Calculated properties

DFT-r2SCAN run on TiAu6Sn (C2/m), +0.75% biaxial strain in the (001) plane finished: atomic volume = 18.0 A^3/atom
rev-vdW-DF2 run on Ni3P (I-4) finished: atomic volume = 10.8 A^3/atom [measured: volume 10.98 Å³/atom (diffraction)]
DFT-r2SCAN run on Ga2LiKH8 (R-3) finished: atomic volume = 12.9 A^3/atom
r2SCAN+rVV10 run on hemimorphite (Zn4Si2O7(OH)2·H2O) finished: atomic volume = 11.4 A^3/atom [measured: volume 11.48 Å³/atom (diffraction)]
DFT-r2SCAN run on Mn3B (P4_2/n) finished: atomic volume = 10.3 A^3/atom
r2SCAN+rVV10 run on MoBi2Te2 (R-3m) finished: atomic volume = 30.8 A^3/atom
DFT-r2SCAN run on Al2Ag6La (P4/mmm) finished: atomic volume = 19.7 A^3/atom
r2SCAN+rVV10 run on HfCO4 (P2_1) finished: atomic volume = 12.3 A^3/atom
PET-OMAD-S (machine-learned potential) run on Al4P2AsSb (Amm2), -0.75% biaxial strain in the (001) plane finished: atomic volume = 22.9 A^3/atom
DFT-r2SCAN run on Na3Mn2InSe6 (C2/m) finished: atomic volume = 22.4 A^3/atom
PET-OMAD-S (machine-learned potential) run on Sn4Sr2Sb3As (Cm) finished: atomic volume = 30.4 A^3/atom
r2SCAN+U run on Rb2NaPuBr5 (Cmc21) finished: atomic volume = 35.9 A^3/atom
PBEsol+D3(BJ) run on AuAgSr2O4 (C2/m), (100) biaxial strain, ε = +1% finished: atomic volume = 15.1 A^3/atom
DFT-PBEsol run on Pt2Nb3Hf3 (Pmm2) finished: atomic volume = 17.9 A^3/atom
DFT-r2SCAN run on ZrNTe (P4/nmm) finished: atomic volume = 22.9 A^3/atom
DFT-r2SCAN run on VSr3O6 (Cmc2_1) finished: atomic volume = 16.7 A^3/atom
MACE-MPA-0 (machine-learned potential) run on NbTe4 (P4/mcc), (100) biaxial strain, ε = +0.75% finished: atomic volume = 29.8 A^3/atom [measured: unstrained NbTe4 (P4/mcc): volume 28.88 Å³/atom (diffraction)]
DFT-r2SCAN run on chalcopyrite AgInS2 (I-42d), -4.5% biaxial strain in the (001) plane finished: atomic volume = 23.9 A^3/atom [measured: unstrained AgInS2 (I-42d): volume 24.16 Å³/atom (diffraction)]
r2SCAN+rVV10 run on WO2IBr (Cc) finished: atomic volume = 23.3 A^3/atom
DFT (LDA) run on SnC2N4 (Pn-3m) finished: atomic volume = 27.4 A^3/atom
DFT-r2SCAN run on CaRhAs2 (P4/nmm) finished: atomic volume = 20.1 A^3/atom
DFT-r2SCAN run on AlAg2Ca8 (C2/m) finished: atomic volume = 33.0 A^3/atom
DFT-r2SCAN run on FeTi6S2 (P-62m) finished: atomic volume = 14.4 A^3/atom
DFT-r2SCAN run on CuLaBaF7 (P-1) finished: atomic volume = 14.6 A^3/atom
DFT-r2SCAN run on BiAuAg2 (Cmcm) finished: atomic volume = 21.0 A^3/atom
N12 run on Ti3Y5N8 (R-3m), uniaxially strained by +1.6% along [1-100] finished: atomic volume = 12.2 A^3/atom
DFT-r2SCAN run on AlLaLiGe2 (P3m1) finished: atomic volume = 22.8 A^3/atom
DFT-r2SCAN run on Pd6AuIn8 (R-3) finished: atomic volume = 19.8 A^3/atom
DFT-PBEsol run on K2Na2CuPdS4 (Cm) finished: atomic volume = 21.8 A^3/atom
DFT-r2SCAN run on GaPdNi3La (P2/m) finished: atomic volume = 15.5 A^3/atom
GFN1-xTB (tight binding) run on B4NP2As (P3m1), under 2.5 GPa finished: atomic volume = 10.7 A^3/atom
DFT-r2SCAN run on La6SnGe (P4/mmm) finished: atomic volume = 30.6 A^3/atom